First-principles data

Compound, Space group, System, expt., Functional, Average volume per atom [Å^3/atom]
tetragonal Ba3ZnAs2O, P4/mmm, pressure: 2 GPa, -, HSE06, 32
rhombohedral Ag3InSnBi, R3, -, -, PBEsol, 22
Ti6In2C, Fm-3m, -, -, r²SCAN, 17
trigonal BaIrSiO6, P312, -, -, MACE-MPA-0 (machine-learned potential), 14
tetragonal MgPt2In, P4/mmm, -, -, r2SCAN+SOC, 16
BaSi6N8, Imm2, -, -, r²SCAN, 12
tetragonal KAgBr2, P4/mmm, 1/1 SL, -, PBEsol, 28
tetragonal KAg2SbS4, I-42m, -, volume 25.01 Å³/atom (diffraction), r2SCAN+rVV10, 25
tetragonal Li2PuCl6, P42/mnm, -, -, r²SCAN, 24
monoclinic Pt2RhSe6, C2/m, -, -, r2SCAN+rVV10, 20
monoclinic CeScBr5, P21/m, -, -, r2SCAN+rVV10, 28
tetragonal CaMn6SiO12, I41/acd, -, volume 10.52 Å³/atom (diffraction), r2SCAN+U, 11
rhombohedral Na2LiAu3C6, R32, -, -, HSE06, 20
Al2PAs, P-4m2, +2.4% uniaxial strain along [001], -, r²SCAN, 22
monoclinic Mg4In2Ga3, C2/m, -, -, r²SCAN, 20
Cs2CaH2F2, I4/mmm, at 4 GPa, -, r2SCAN+D3(BJ), 20